Simulation summary

- hexagonal OsPaSn [P-62m], element: Sn: PBEsol, harmonic ratio of the lowest phonon gap's upper edge to its lower (1 if there is no gap) by PBEsol 1, zero-point energy by PBEsol 22.4 meV per atom, vibrational entropy at 298 K by PBEsol 123.3 J/(mol K), mean frequency of Sn's vibrations by PBEsol 157 cm⁻¹, mean force constant of Sn by PBEsol 184 N/m, root-mean-square displacement of Sn along one axis at 0 K by PBEsol 0.0325 Å
- trigonal CaP2Zn2 [P-3m1]: GGA-PBEsol entropy at 298.15 K 148.30 J/(mol K)
- monoclinic BiCsFe2O5 [P2/c]: PET-OMat, harmonic (on a structure that the potential relaxed and DFT didn't) ratio of the lowest phonon gap's upper edge to its lower (1 if there is no gap) by a learned potential 1.09, zero-point energy by a learned potential 50.3 meV per atom, vibrational entropy at 298 K by a learned potential 241.2 J/(mol K), harmonic heat capacity at 298 K by a learned potential 189.0 J/(mol K)
- LaAu2Al2 [I4/mmm], element: Au: PBEsol, harmonic, at constant volume harmonic heat capacity at 298 K by PBEsol 117.5 J/(mol K)
- tetragonal InRbSe2 [I4/mcm]: a learned potential, harmonic, at constant volume, on a structure that the potential relaxed and DFT didn't harmonic heat capacity at 298 K by a learned potential 96.4 J/(mol K)
- ε-H2Hf: PBEsol, harmonic ratio of the lowest phonon gap's upper edge to its lower (1 if there is no gap) by PBEsol 5.45, zero-point energy by PBEsol 159.9 meV per atom, vibrational entropy at 298 K by PBEsol 41.1 J/(mol K), harmonic heat capacity at 298 K by PBEsol 29.1 J/(mol K)
- cubic PdSeSi [P213]: PBEsol, harmonic, at constant volume harmonic heat capacity at 298 K by PBEsol 67.5 J/(mol K)
- SrCaF4 [P4/mmm]: GGA-PBEsol mean linear thermal expansion coefficient at 300 K 18.96 10⁻⁶/K, mean Grüneisen parameter at 300 K 1.794, heat capacity at constant pressure at 300 K 138.06 J/(mol K), entropy at 298.15 K 152.58 J/(mol K)
- CuAu-ordered GaAs0.5Sb0.5 [P-4m2]: GGA-PBEsol entropy at 298.15 K 72.52 J/(mol K)
- monoclinic Gd2O7Rb8 [P21/c]: a learned potential, harmonic, at constant volume, on a structure that the potential relaxed and DFT didn't harmonic heat capacity at 298 K by a learned potential 389 J/(mol K)
- LiH3SO5 [Cc]: a learned potential, harmonic, at constant volume, on a structure that the potential relaxed and DFT didn't harmonic heat capacity at 298 K by a learned potential 126 J/(mol K)
- wurtzite GaSb [P63mc]: GGA-PBEsol entropy at 298.15 K 77.90 J/(mol K) [measured: GaSb (F-43m): standard entropy 76.1 J/(mol K) (298 K)]
- triclinic Cr2Lu5O12Y [P1], element: Cr: PET-OMat, harmonic (on a structure that the potential relaxed and DFT didn't) ratio of the lowest phonon gap's upper edge to its lower (1 if there is no gap) by a learned potential 1.05, zero-point energy by a learned potential 61.2 meV per atom, vibrational entropy at 298 K by a learned potential 406 J/(mol K), harmonic heat capacity at 298 K by a learned potential 396 J/(mol K), mean frequency of Cr's vibrations by a learned potential 306 cm⁻¹, root-mean-square displacement of Cr along one axis at 298 K by a learned potential 0.059 Å
- hexagonal B4HoTa [P6/mmm]: PBEsol, harmonic vibrational entropy at 298 K by PBEsol 87.6 J/(mol K), lowest phonon among the waves that double the cell (negative if imaginary) by PBEsol 96 cm⁻¹, highest phonon at Γ without the LO shift by PBEsol 796 cm⁻¹, mean phonon frequency by PBEsol 468 cm⁻¹, zero-point energy by PBEsol 87.0 meV per atom, ratio of the lowest phonon gap's upper edge to its lower (1 if there is no gap) by PBEsol 1.89
- Zr2AuH2 [I4/mmm], element: Au: PBEsol, harmonic ratio of the lowest phonon gap's upper edge to its lower (1 if there is no gap) by PBEsol 1.12, zero-point energy by PBEsol 96.4 meV per atom, vibrational entropy at 298 K by PBEsol 130.0 J/(mol K), harmonic heat capacity at 298 K by PBEsol 79.0 J/(mol K), mean frequency of Au's vibrations by PBEsol 64 cm⁻¹, root-mean-square displacement of Au along one axis at 298 K by PBEsol 0.130 Å
- tetragonal O7Sr3Zr2 [I4/mmm]: PET-MAD, by thermodynamic integration melting point by a universal potential 2508 K, heat of fusion by a universal potential 313 kJ/mol, change of volume on melting by a universal potential 16.5 %
- MoPt2-type Pt2V: GGA-PBEsol lowest optical phonon at the zone centre (negative if imaginary) 109.7 cm⁻¹, mean linear thermal expansion coefficient at 300 K 7.882 10⁻⁶/K, mean Grüneisen parameter at 300 K 2.341, heat capacity at constant pressure at 300 K 73.56 J/(mol K), entropy at 298.15 K 103.23 J/(mol K)
- MoP [P-6m2]: GGA-PBEsol entropy at 298.15 K 40.98 J/(mol K)
- Pb2CdS3 [P-3m1]: GGA-PBEsol lowest optical phonon at the zone centre (negative if imaginary) 49.48 cm⁻¹, mean linear thermal expansion coefficient at 300 K 18.36 10⁻⁶/K, thermal expansion coefficient across the c axis at 300 K 15.35 10⁻⁶/K, thermal expansion coefficient along the c axis at 300 K 24.37 10⁻⁶/K, mean Grüneisen parameter at 300 K 2.188, heat capacity at constant pressure at 300 K 149.58 J/(mol K)
- BaCuVSe4 [I-4], element: Ba: a learned potential, harmonic, on a structure that the potential relaxed and DFT didn't ratio of the lowest phonon gap's upper edge to its lower (1 if there is no gap) by a learned potential 1.17, zero-point energy by a learned potential 28.2 meV per atom, vibrational entropy at 298 K by a learned potential 280.0 J/(mol K), mean frequency of Ba's vibrations by a learned potential 53 cm⁻¹, root-mean-square displacement of Ba along one axis at 298 K by a learned potential 0.190 Å
- SrOsSi3 [I4mm]: PBEsol, quasi-harmonic to first order, at constant pressure heat capacity at constant pressure at 300 K by PBEsol 116.5 J/(mol K)
- orthorhombic LaLuPbS4 [Pnma], element: Pb: a learned potential, harmonic, at constant volume, on a structure that the potential relaxed and DFT didn't harmonic heat capacity at 298 K by a learned potential 163.8 J/(mol K)
- monoclinic ClLiO2Pb2 [Cm]: r2SCAN+rVV10, harmonic ratio of the lowest phonon gap's upper edge to its lower (1 if there is no gap) by r2SCAN 1.36, zero-point energy by r2SCAN 43.4 meV per atom, vibrational entropy at 298 K by r2SCAN 190.8 J/(mol K)
- orthorhombic AcPt [Pnma]: PBEsol, quasi-harmonic to first order, at constant pressure heat capacity at constant pressure at 300 K by PBEsol 51.0 J/(mol K)
- cubic CdTe: GGA-PBEsol mean linear thermal expansion coefficient at 300 K 5.446 10⁻⁶/K, mean Grüneisen parameter at 300 K 0.576, heat capacity at constant pressure at 300 K 48.84 J/(mol K), entropy at 298.15 K 94.88 J/(mol K) [measured: linear thermal expansion coefficient 4.67 10⁻⁶/K (zincblende), Grüneisen parameter -0.85 (zincblende, low-temperature limit, from thermal expansion), heat capacity 11.92 cal/(mol K) (298 K), standard entropy 100.4 J/(mol K) (298 K)]
- Rb3CuC4 [R-3m]: a learned potential, harmonic, on a structure that the potential relaxed and DFT didn't ratio of the lowest phonon gap's upper edge to its lower (1 if there is no gap) by a learned potential 1.37, zero-point energy by a learned potential 58.7 meV per atom, vibrational entropy at 298 K by a learned potential 288.0 J/(mol K)
- cubic Ag3Sn [Pm-3m]: PET-OMAD-S (machine-learned potential) lowest optical phonon at the zone centre (negative if imaginary) 92.49 cm⁻¹, mean linear thermal expansion coefficient at 300 K 17.82 10⁻⁶/K, mean Grüneisen parameter at 300 K 2.611, heat capacity at constant pressure at 300 K 101.92 J/(mol K), entropy at 298.15 K 186.96 J/(mol K) [measured: Ag3Sn (Pmmn): linear thermal expansion coefficient 22.2 10⁻⁶/K (289 to 509 K), standard entropy 187.5 J/(mol K) (298.15 K, solid-state EMF at 327-427 K)]
- cubic BeCoNiSi [F-43m]: PBEsol, harmonic, at constant volume harmonic heat capacity at 298 K by PBEsol 83.6 J/(mol K)
- tetragonal As2Ru2Sr [I4/mmm]: PBEsol with the coupling to phonons Sommerfeld coefficient γ 5.50 mJ/(mol K²) [measured: Sommerfeld coefficient 4.1 mJ/(mol K²) (below 8 K, from the heat capacity, on a polycrystal)]
- B2 AlIr: GGA-PBE mean linear thermal expansion coefficient at 300 K 8.436 10⁻⁶/K, mean Grüneisen parameter at 300 K 2.124, heat capacity at constant pressure at 300 K 46.00 J/(mol K), entropy at 298.15 K 56.80 J/(mol K)
- rhombohedral BNZr2 [R-3m]: PBEsol, quasi-harmonic to first order, at constant pressure heat capacity at constant pressure at 300 K by PBEsol 77.6 J/(mol K)
- tetragonal AlO4PmSr [I4mm]: PBEsol, quasi-harmonic to first order, at constant pressure heat capacity at constant pressure at 300 K by PBEsol 141.4 J/(mol K)